BiVH₆ [R3̄] by TASK => net magnetic moment μ 0.25 μB per atom
B2 nickel monosilicide by isotropic Eliashberg theory in r²SCAN => Tc (isotropic Migdal–Eliashberg) 0.8 K
V4SbSe8 [F-43m], (001) surface, 10.2 Å film by HISS => largest single-site spin moment (m_max) 2.078 μ_B
Ac2H4Te [R-3m] by r2SCAN meta-GGA => occupied Te 5s band center relative to the valence band maximum -9.58 eV, 5p orbital population per Te atom (occupied states) 4.4, occupied Te 5p band center relative to the valence band maximum -1.17 eV
film of a-Ge₃N₄ on Ge(100), slab 3 of 3 by r²SCAN+rVV10 (remark: not checked against measurements) => out-of-plane ε∞ of the film 4.77
HfAu [P4/nmm] by HSE06 hybrid DFT => lowest zone-center optical phonon frequency (negative if imaginary) 98.36 cm-1
wolframite-type NiWO₄(120)/orthorhombic GeAsSe(001) interface by r²SCAN+rVV10 with HSE06 band edges => valence-band edge of NiWO₄ above that of GeAsSe -1.20 eV, conduction-band edge of NiWO₄ above that of GeAsSe 0.407 eV
CuNiH₃ [Pm3̄m] by HSE06 hybrid DFT => average volume per atom 6.6 A^3/atom
In₅GaP₄Sb₂ [Pmm2] by DFT (PBEsol) => average volume per atom 27.2 A^3/atom
bismuth chromite (BiCrO₃) [R3c] by r²SCAN+U => theoretical VBM–CBM gap 2.62 eV [experimental value: BiCrO3 (C2/c): band gap = 2.7 eV (approximate value)]
La₃IrPt₂Sn₃ [P6̄2m] by r2SCAN meta-GGA => ε2^inter(0.5 eV) 17, ε2^inter(0.75 eV) 10, ε2^inter(1 eV) 11, ε2^inter(1.25 eV) 18, ε2^inter(1.5 eV) 27, ε2^inter(2 eV) 20
Sn2(BF4)F3 [C2/m], no spin by r²SCAN+rVV10 => average volume per atom 15.1 A^3/atom [experimental value: Sn2(BF4)F3 (P21/c): volume = 16.80 Å³/atom (diffraction)]
niobium gallium carbide MAX phase by r2SCAN meta-GGA => SC gap 0.11 meV, London magnetic penetration depth 52 nm, superconducting coherence length 690 nm, electronic specific heat coefficient γ including electron-phonon enhancement 6.0 mJ/(K² mol of formula units), total density of states at EF (spin up + spin down) 0.45 per eV per atom, plasma energy ħω_p 4.6 eV
CoIrGaAl [P4mm] by r2SCAN meta-GGA => bare conduction-electron plasma energy Ep 4.81 eV, lowest bare plasma energy over all polarisations 4.17 eV, lowest plasmon excitation energy 21.07 eV, solar-weighted absorptance of an optically thick sample 48 %, VLT (10 nm film) 31 %, width of the hyperbolic region 0.00 eV
V₂Pt [I4/mmm], (101) facet, 12.9 Å film by HSE12 => vacuum work function 4.47 eV
orthorhombic InPO₄(011) contacted by hexagonal Nb₃Te₄(101̄0) by r²SCAN+rVV10 with HSE06 band edges (remark: this method failed a lab check: a barrier's change between two metals on one substrate) => n-SBH 1.37 eV, p-SBH 3.16 eV